Q: What does B3PW91 give for rocksalt barium sulphide (Fm-3m)?
A: The calculated smallest direct gap is 3.825 eV.
In experiments on it, the smallest direct gap is 3.94 eV (NaCl structure, 2 K, at X).

Q: What does hybrid DFT (HSE06) give for SrZnSbF (P4/nmm)?
A: The calculated smallest direct gap is 0.641 eV.

Q: What does DFT (r2SCAN) give for lanthanum trihydride (Fm-3m) (remark: doubtful: the gap is so narrow that the bands may be crossed or inverted)?
A: The calculated smallest direct gap is 0.281 eV.
Experiment gives LaH3 (Fm-3m) an optical gap of 1.87 eV.

Q: What does HSE06@PBE give for BeZnSeTe (R3m) (biaxially strained by -3% in the (0001) plane, cell otherwise fixed)?
A: The calculated smallest direct gap is 2.524 eV.

Q: What does GW (G₀W₀@PBE) give for zincblende boron nitride (under biaxial strain of +0.5% in the (001) plane)?
A: The calculated smallest direct gap is 10.93 eV.
Experimentally, BN (hexagonal layered, P63/mmc) has a smallest direct gap of 6.36 eV (film, 300 K, photocurrent excitation spectroscopy).

Task: estimate the r2SCAN+D3(BJ) result for thallium lithium antimonide (TlLi2Sb) (Fm-3m).
Answer: calculated smallest direct gap 0.442 eV

Q: What does DFT (r2SCAN) give for NaCl-type sodium hydride?
A: The calculated smallest direct gap is 5.250 eV.

Task: estimate the DFT (PBEsol) result for gallium aluminum nitride (GaAl2N3) (I4/mmm) (uniaxially strained by +3% along [100], zero transverse strain).
Answer: calculated smallest direct gap 2.817 eV
When GaAl2N3 (alloy, P63mc) is measured, the band gap is 4.87 eV (film, optical transmittance and reflectance).

Q: What does HSE06@PBE give for a nanosheet of Hf3S4Se2 (C2/m) (2-layer-thick film)?
A: The calculated smallest direct gap is 1.819 eV.

Q: What does hybrid DFT (HSE06) give for scandium indium nitride (Sc2InN3) (P-3m1)?
A: The calculated smallest direct gap is 3.380 eV.

Q: What does GW (G₀W₀@PBE) give for rocksalt magnesia (at p = 3 GPa)?
A: The calculated smallest direct gap is 7.550 eV.
In experiments on MgO (Fm-3m) at ambient pressure, the band gap is 7.7 eV (approximate).

Q: What does HSE06@PBE give for zinc silicon nitride (R3m)?
A: The calculated smallest direct gap is 2.066 eV.

Task: estimate the GW (G₀W₀@LDA) result for NaCl-type strontium sulphide.
Answer: calculated smallest direct gap 4.607 eV
As measured, it has a smallest direct gap of 4.83 eV (NaCl structure, 2 K, at X).

Task: estimate the DFT (r2SCAN) result for titanium molybdenum nitride (TiMoN2) (Imm2) (under biaxial strain of -1.6% in the (001) plane) (remark: doubtful: the gap is so narrow that the bands may be crossed or inverted).
Answer: calculated smallest direct gap 0.148 eV

Q: What does PBE+D3(BJ) give for the (100) surface of BAl2P2As (Imm2) (thickness t = 7.3 Å)?
A: The calculated smallest direct gap is 0.996 eV.

Q: What does DFT (LDA) give for rorisite (CaFCl) (P4/nmm) (-3% biaxial strain in the (001) plane)?
A: The calculated smallest direct gap is 5.339 eV.

Q: What does GW (G₀W₀@PBE) give for CuAu-ordered GaP0.5As0.5 (under biaxial strain of +1.5% in the (001) plane)?
A: The calculated smallest direct gap is 1.616 eV.
When GaP0.5As0.5 (alloy, F-43m) is measured, the smallest direct gap is 2.04 eV (polycrystal, 1e+17 carriers per cm³, 300 K, electroreflectance).

Task: estimate the PBE0@PBE result for antiperovskite potassium auride oxide (biaxially strained by -1.5% in the (001) plane, cell otherwise fixed).
Answer: calculated smallest direct gap 2.614 eV

Task: estimate the DFT (PBE) result for scandium indium gallium nitride (ScInGaN3) (P3m1).
Answer: calculated smallest direct gap 1.825 eV

Q: What does hybrid DFT (HSE06) give for LuAuSn (F-43m) (on the lattice of ScAuSn)?
A: The calculated smallest direct gap is 1.907 eV.

Q: What does r2SCAN+rVV10 give for a nanosheet of SnBiSbTe4 (bilayer, 180° twist, Te on top of Bi)?
A: The calculated smallest direct gap is 0.642 eV.

Q: What does HSE06@PBE give for a nanosheet of alpha-platinum(IV) oxide (P-3m1) (5-layer-thick film)?
A: The calculated smallest direct gap is 3.443 eV.

Q: What does HSE06@PBE give for AlB2N2P (I-4m2) (-1.2% [100] uniaxial strain)?
A: The calculated smallest direct gap is 2.055 eV.

Q: What does DFT (PBEsol) give for willemite-II silicon nitride?
A: The calculated smallest direct gap is 4.130 eV.
Experiment gives Si3N4 (γ, spinel, Fd-3m) a band gap of 5.05 eV (direct).

Q: What does PBE+D3(BJ) give for rocksalt calcium sulphide (Fm-3m) (biaxially strained by +2.4% in the (001) plane, cell otherwise fixed)?
A: The calculated smallest direct gap is 3.178 eV.
In experiments on unstrained CaS (Fm-3m), the smallest direct gap is 5.3 eV.

Q: What does PW91 give for ordered Mg0.5Cd0.5Se (R-3m)?
A: The calculated smallest direct gap is 0.776 eV.

Q: What does revPBE give for ZrTiO4 (P-4m2) (at 2 GPa)?
A: The calculated smallest direct gap is 2.455 eV.
In experiments on ZrTiO4 (alloy, Pbcn) at ambient pressure, the band gap is 3.65 eV (diffuse reflectance at room temperature).

Q: What does DFT (PBE) give for cubic barium fluoride (Fm-3m)?
A: The calculated smallest direct gap is 7.029 eV.
In the lab, it shows a smallest direct gap of 11.0 eV (fluorite, single crystal, Γ15-Γ1 interband transition, above exciton peak, reflection spectra).

Q: What does PBE0@PBE give for WMo3S8 (Pmm2)?
A: The calculated smallest direct gap is 2.600 eV.

Q: What does DFT (PBEsol) give for wurtzite aluminum nitride (P63mc) (at p = 20 GPa)?
A: The calculated smallest direct gap is 4.809 eV.
Measurements on AlN (wurtzite, P63mc) at ambient pressure find a band gap of 6.02 eV (298 K).

Task: estimate the DFT (PBEsol) result for ordered Cd0.5Zn0.5S (R3m).
Answer: calculated smallest direct gap 1.254 eV

Task: estimate the LDA (VWN) result for ordered Sc0.75Ga0.25N (R-3m).
Answer: calculated smallest direct gap 1.458 eV